Simulation summary

In2AlSb3 in Imm2, no. 44
functional: PBEsol
density: 5.261 g/cc
average distance from each atom to its closest neighbor: 2.720 Å
unit-cell parameter a: 4.529 Å
lattice parameter b: 13.56 Å
cell length c: 6.391 Å
average of the 4 shortest interatomic distances from the Sb site: 2.771 Å

Cs3MgH4F in I4/mcm, no. 140
functional: r²SCAN
density: 3.51 g/cc
energy relative to the most stable decomposition products: 9 meV/atom
E_coh: 2.45 eV per atom

barium germanate in P212121, no. 19
functional: r²SCAN
density: 5.02 g/cc
energy relative to the most stable decomposition products: 15 meV/atom
E_coh: 5.37 eV per atom
experimental value: BaGeO3 (hexagonal): density 4.73 g/cm³

CoSc(BO3)2 in P21/c, no. 14
functional: r2SCAN+rVV10
density: 4.18 g/cc
energy relative to the most stable decomposition products: 68 meV/atom
E_coh: 6.49 eV per atom

antimony selenoiodide in Pnma, no. 62
functional: r2SCAN+D4
density: 5.58 g/cc
energy relative to the most stable decomposition products: -37 meV/atom
experimental value: density 5.88 g/cm³ (298 K, X-ray)

La7Pt8Bi3 in P6/mmm, no. 191
functional: PBE
density: 11.50 g/cc
energy relative to the most stable decomposition products: 16 meV/atom
E_coh: 5.60 eV per atom
electronic density of states at the Fermi level N(E_F): 0.59 per eV per atom

Ti2CN in P4/mmm, no. 123, no spin
functional: r²SCAN
density: 5.17 g/cc
E_coh: 6.94 eV per atom
electronic density of states at the Fermi level N(E_F): 0.31 per eV per atom

Cd2SCl2 in I-4m2
functional: r2SCAN+D4
density: 4.05 g/cc
energy relative to the most stable decomposition products: 65 meV/atom

ThSiTe in Imm2
functional: r2SCAN+rVV10
density: 8.05 g/cc
E_coh: 5.64 eV per atom
electronic density of states at the Fermi level N(E_F): 0.05 per eV per atom
experimental value: ThSiTe (tetragonal): density 8.07 g/cm³ (powder, calculated from X-ray cell)

half-Heusler HfPtSn
functional: r²SCAN
density: 12.80 g/cc
energy relative to the most stable decomposition products: -231 meV/atom
E_coh: 6.19 eV per atom

ScTaBe2B2 in P-3m1, no. 164
functional: r²SCAN
density: 6.83 g/cc
energy relative to the most stable decomposition products: 91 meV/atom
E_coh: 5.87 eV per atom
electronic density of states at the Fermi level N(E_F): 0.35 per eV per atom

Li4AgF5 in R-3m
functional: r2SCAN+rVV10
density: 4.12 g/cc
energy relative to the most stable decomposition products: 15 meV/atom
E_coh: 4.19 eV per atom

Li3Hf4As5 in P-3m1
functional: r²SCAN
density: 8.81 g/cc
energy relative to the most stable decomposition products: 91 meV/atom
E_coh: 4.66 eV per atom
electronic density of states at the Fermi level N(E_F): 0.26 per eV per atom

K2MgBeP2 in Ibam, no. 72
functional: r²SCAN
density: 2.16 g/cc
E_coh: 2.95 eV per atom

Mg2GeSe4 in Pnma
functional: r²SCAN
density: 4.32 g/cc
energy relative to the most stable decomposition products: -15 meV/atom
E_coh: 3.48 eV per atom

LiDyS2 in P63mc, no. 186
functional: r2SCAN+rVV10
density: 4.79 g/cc
energy relative to the most stable decomposition products: 28 meV/atom

Ba3PbNd8Pd4O20 in Pc, no. 7
functional: r²SCAN
density: 7.72 g/cc
energy relative to the most stable decomposition products: 19 meV/atom

LiGa in Fd-3m, no. 227
functional: r²SCAN
density: 4.33 g/cc
E_coh: 2.57 eV per atom
electronic density of states at the Fermi level N(E_F): 0.08 per eV per atom

Rb2ThF6 in P-62m, no. 189
functional: r²SCAN
density: 5.50 g/cc
E_coh: 5.29 eV per atom

CsFeSnS3 in Fmm2, no. 42
functional: r2SCAN+rVV10
density: 4.08 g/cc
energy relative to the most stable decomposition products: 42 meV/atom
E_coh: 3.93 eV per atom

SrIr2Ge2 in I4/mmm, no. 139
functional: PBEsol
density: 11.03 g/cc
electronic density of states at the Fermi level N(E_F): 0.27 per eV per atom

Fe8Al3B6 in Cmmm, no. 65
functional: r²SCAN
density: 6.12 g/cc
energy relative to the most stable decomposition products: 46 meV/atom
E_coh: 5.26 eV per atom
electronic density of states at the Fermi level N(E_F): 0.48 per eV per atom

lutetium nickel borocarbide in I4/mmm, no. 139
functional: PBEsol
density: 8.802 g/cc
average distance from each atom to its closest neighbor: 1.833 Å
unit-cell parameter a: 3.428 Å
cell length c: 10.47 Å
average of the 4 shortest interatomic distances from the Lu site: 2.424 Å
experimental value: a = 3.464, c = 10.631 Å (diffraction)

ordered CeSb0.5As0.5 in R-3m, no. 166
functional: r2SCAN+rVV10
density: 6.48 g/cc
energy relative to the most stable decomposition products: 18 meV/atom
E_coh: 5.16 eV per atom
electronic density of states at the Fermi level N(E_F): 0.68 per eV per atom